crystal  symmetry  system  functional  remark  result  lab value
GaRh5Zr2B2  P4/mbm, No. 127  -  r²SCAN  -  interband ε2 (0.5 eV) 29; interband ε2 (0.75 eV) 27; interband ε2 (1 eV) 22; interband ε2 (1.25 eV) 22; interband ε2 (1.5 eV) 27; interband ε2 (2 eV) 22  -
Pr3Si2O8Cl  C2/c, No. 15  -  r²SCAN  -  electronic permittivity 3.52; ionic permittivity 8.55; refractive index 1.88; birefringence 0.038; reflectance below the gap 0.093; electronic polarisability 22.0 Å³ per formula unit  -
In3AuRh2Y3  P-62m, No. 189  -  r²SCAN  -  nearest neighbours (Au–In) 2.82 Å; nearest neighbours (Rh–In) 2.82 Å; nearest neighbours (Y–Rh) 3.02 Å  -
Sn2NiMg  Cmmm, No. 65  -  r²SCAN  -  mean Bader basin volume (Mg) 7.7 Å³; mean Bader basin volume (Ni) 22.5 Å³; mean Bader basin volume (Sn) 27.2 Å³  -
CuTl2LiSiTe4  P1, No. 1  -  r2SCAN+rVV10  -  density 6.71 g/cm³; energy above competing phases 24 meV/atom; cohesive energy 3.16 eV/atom  -
BeCa2O3  Cmcm, No. 63  -  r²SCAN  -  shear modulus 61 GPa; Young's modulus 157 GPa  -
CrMoSc2  P4mm, No. 99  -  r²SCAN  -  largest spin moment within a sphere 1.49 μB  -
Mg2BaSb2  I4/mmm, No. 139  -  PBEsol  -  lowest optical phonon at the zone centre (negative if imaginary) 54.01 cm⁻¹; mean lattice thermal conductivity at 300 K 1.712 W/(m K); lattice thermal conductivity across the c axis at 300 K 2.051 W/(m K); lattice thermal conductivity along the c axis at 300 K 1.034 W/(m K); mean lattice thermal conductivity at 300 K with a single isotope of each element 1.804 W/(m K)  -
Zn2SiTe4  I-4  -  r²SCAN  -  volume 29.8 Å³ per atom  -
Co3LuB2  P6/mmm, No. 191  -  r²SCAN  -  resistivity times mean free path along worst axis 25.0 ×10⁻¹⁶ Ω m²; spin polarisation of current 20 %  -
MgIn2SnO6  R3  at 600 K  r²SCAN  -  lattice thermal conductivity within one 100 nm grain (a) 3.3 W/(m K); lattice thermal conductivity within one 100 nm grain (b) 3.3 W/(m K); lattice thermal conductivity within one 100 nm grain (c) 3.2 W/(m K)  -
Ga12Zn6Mg  R-3, No. 148  -  r²SCAN  -  states at the Fermi level per eV per atom of its element (Zn 3d) 0.012; states at the Fermi level per eV per atom of its element (Ga 4s) 0.086; states at the Fermi level per eV per atom of its element (Ga 4p) 0.32  -
U3PbK4O12  Im-3m, No. 229  -  r²SCAN  -  field gradient's asymmetry (U) 0.00  -
PtLaSi2  Cmcm, No. 63  -  r²SCAN  -  resistivity at 300 K 19.0 μΩ cm  -
Zr3S5Te  P3m1, No. 156  -  rev-vdW-DF2  -  volume 23.6 Å³ per atom  -
C12H11Cl2N5O2  P-1, No. 2  -  r2SCAN+rVV10 shifted to the HSE06 gap  -  refractive index at 589 nm (at 44° from c) 1.60; refractive index at 589 nm (at 35° from b) 1.81; refractive index at 589 nm (at 46° from a) 2.06  -
orthorhombic SrBi2Ta2O9(110)/hexagonal WSe2(0001) interface  -  -  r2SCAN+rVV10  -  work of separation 0.293 J/m²; shortest distance across 2.87 Å; interface dipole 0.159 eV  -
P63mc CdSe(11-20) on I4/mmm Ba4Sb2O(101)  -  -  r2SCAN+rVV10 with HSE06 band edges  -  valence offset (film less substrate) -1.55 eV; conduction offset (film less substrate) -1.05 eV  -
InTi4Zr  Cmmm, No. 65  -  r²SCAN  -  interband ε2 (3 eV) 14; interband ε2 (5 eV) 6.8  -
GaZnLa3Se7  P6_3, No. 173  Mg incorporated on the La sublattice  r2SCAN+rVV10 with HSE06 band edges  further charges may be stable  emission width at 300 K (electron capture at charge 0) 0.31 eV  -
Rh2O3(III)-type diindium trioxide  -  (011) face, terminated by a half-occupied layer of O, with In (out of In2O), InO (out of In2O), a half-occupied layer of O and In beneath  r²SCAN  -  outer atoms move out from slab middle (O) 0.00 Å  -
Sr2Pd2Pt  C2/c  -  r²SCAN  -  field gradient Vzz (Sr) 3.37 ×10²¹ V/m²; field gradient's asymmetry (Sr) 0.70; quadrupole coupling size (Sr) 24.9 MHz; highest NQR line (Sr) 3.98 MHz; field gradient Vzz (Pd) 11.9 ×10²¹ V/m²; field gradient's asymmetry (Pd) 0.44  -
C6H8Cu2Mo3N6O10  P-1, No. 2  -  r2SCAN+rVV10 shifted to the HSE06 gap  -  refractive index at long wavelengths 2.03; electronic permittivity 4.13; refractive index at 589 nm 2.15; birefringence at long wavelengths 0.211; birefringence at 589 nm 0.281; onset of direct absorption at 1 per μm 2.71 eV  -
Ba3Sn2As4  P21/c  -  r2SCAN+rVV10  -  hole mass (at 17° from a) 0.91 m_e; hole mass (along b) 1.3 m_e; hole mass (at 17° from the normal to the ab plane) 1.9 m_e  -
CsZn2InCl8  R-3  -  r2SCAN+rVV10  -  nearest neighbours (Zn–Cl) 2.19 Å; nearest neighbours (In–Cl) 2.53 Å; nearest neighbours (Cs–Cl) 3.63 Å  -
Al4Pt3MgSr2  P-4m2, No. 115  -  r²SCAN  -  computed band gap with spin-orbit coupling 0.00 eV  -
Fe3GaAl2  P4/mmm  -1.2% biaxial strain in the (001) plane  r²SCAN  doubtful: it relaxed to a cell whose proportions differ from the given one's by over 8%  density of states within about 0.2 eV of the Fermi level 0.877 states/eV per atom; spin polarisation near the Fermi level -63.88 %; largest spin moment on one atom 2.272 μB; energy relative to the unstrained cell 29.50 meV/atom; mean in-plane stress, positive in tension -9.405 GPa  -
TlBa6Sb2I3  C2/m, No. 12  -  r2SCAN+rVV10  -  electrons per atom (filled shells, Sb 5s) 1.8; band centre from the valence band top (filled shells, Sb 5s) -8.30 eV; electrons per atom (filled shells, Sb 5p) 5.0; band centre from the valence band top (filled shells, Sb 5p) -1.51 eV; electrons per atom (filled shells, I 5p) 5.7; band centre from the valence band top (filled shells, I 5p) -4.78 eV  -
InMn2Ag2S6  C2/m, No. 12  -  r²SCAN  -  field gradient Vzz (In) 3.50 ×10²¹ V/m²; field gradient's asymmetry (In) 0.86; quadrupole coupling size (In) 65.3 MHz; highest NQR line (In) 10.2 MHz  -
RuCa2P4  Pbca, No. 61  -  r2SCAN with spin–orbit coupling  -  valence spin splitting 0.00 meV; valence spin splitting coefficient α 0.00 eV Å; conduction spin splitting 0.00 meV; conduction spin splitting coefficient α 0.00 eV Å  -
C10H8CoN2O6V2  P-1  -  r2SCAN+rVV10  -  Curie Weiss temperature -34 K  -
L21 AlCo2Nb  -  -  r2SCAN+SOC  -  density of states within about 0.2 eV of the Fermi level 0.211 states/eV per atom; largest spin moment on one atom 1.182 μB; largest orbital moment on one atom, in size 0.032 μB  ordered moment = 0.67 μB (for Co)